Calculated properties

Rb2LiGaF6 (space group Fm-3m), on the lattice of K2LiGaF6; PET-MAD-S 1.6 (machine-learned potential); B0: 77 GPa
triclinic C₁₆H₁₀N₂OS (space group P1̄); r²SCAN+rVV10; B/G: 3.06; longitudinal sound velocity: 3.53 km s⁻¹; shear-wave speed cs: 1.68 km s⁻¹; vm: 1.89 km s⁻¹; Debye temperature: 257 K; κph,min: 0.80 W m-1 K-1
MgAu deposited on ZnO (0001̄); r²SCAN; interfacial energy: -0.77 J/m2
Sr3ZnGe3 (space group C2/m); r²SCAN; first-neighbor distance r(Ge–Ge): 2.63 Å; minimum zinc–germanium bond distance d_min: 2.63 Å; minimum strontium–germanium bond distance d_min: 3.20 Å
orthorhombic Ru₄Si₃Ti (space group Pmmm); r²SCAN; worst-axis resistivity scaling figure of merit ρ0 × λ: 71.3 ×10⁻¹⁶ Ω m²
cubic Pd₄Se₈Sn (space group F4̄3m); r²SCAN; ħω_p: 2.70 eV; rms band velocity at the Fermi level: 2.97 ×10⁵ m/s; ρ0λ product: 21.4 ×10⁻¹⁶ Ω m²
orthorhombic CCo₂GaSc (space group Cmcm); r²SCAN; net spin moment: 0.0 μB per atom
chalcopyrite N₂SiZn; GGA-PBEsol; softest optical mode frequency at q = 0 (negative if unstable): 178.8 cm^-1; mean clamped-ion dielectric constant: 5.264; static refractive index n(0) averaged over directions: 2.294; linear birefringence (e-ray index minus o-ray index): -0.033 [experiment: N2SiZn (Pna21): refractive index = 2.205 (film, at 676.4 nm, along c, TE max guided mode, assumed to be n_z)]
rhombohedral C₃NTi₄ (space group R3̄m); r²SCAN; E_f: -1.2 eV/atom
LaInO3 (space group P63cm), at 300 K; r²SCAN; phonon thermal conductivity along the a axis: 12 W m-1 K-1; κL along b: 12 W m-1 K-1; κph ∥ c: 13 W m-1 K-1
orthorhombic Br₆Pb₄Se (space group Imm2), free carriers (electrons); r²SCAN + spin-orbit coupling; Seebeck coefficient at 300 K and a carrier concentration of 1e+18 cm⁻³: -441 μV K⁻¹; Seebeck coefficient at 300 K and a carrier concentration of 1e+21 cm⁻³: -31 μV K⁻¹
tetragonal CdGeN₂ (space group I4̄2d), V_Cd, chemical potential limit: equilibrium with host decomposition phases; r²SCAN with HSE06 band edges; charge-state +4 formation energy (EF at the VB maximum): 2.65 eV; charge-state +2 formation energy (EF at the VB maximum): 3.14 eV; charge-state -1 formation energy (EF at the VB maximum): 5.31 eV; charge-state -2 formation energy (EF at the VB maximum): 6.52 eV
Nb4N5 (space group I4/m), dilute Mg solute on Nb's site; r²SCAN; enthalpy of dissolution per solute atom at saturation: 0.42 eV; solute relaxation volume: -0.6 Å³ per solute atom
orthorhombic La₄Ni₃O₁₀(0 1 0) surface (space group Cmce), top layer O, then La; r²SCAN; azimuthally averaged tensile surface stress: 2.4 N/m
α-GaLiO₂, T/K = 300; r²SCAN; phonon thermal conductivity along the a axis: 13 W m-1 K-1; κL along b: 13 W m-1 K-1; κph ∥ c: 6.2 W m-1 K-1 [experiment: GaLiO2 (Pna21): thermal conductivity = 17 W/(m K) (single crystal, 295 K, 3-omega)]
rhombohedral F₆MgSi (space group R3̄), T/K = 300; r²SCAN; phonon thermal conductivity along the a axis: 6.9 W m-1 K-1; κL along b: 6.9 W m-1 K-1; κph ∥ c: 9.5 W m-1 K-1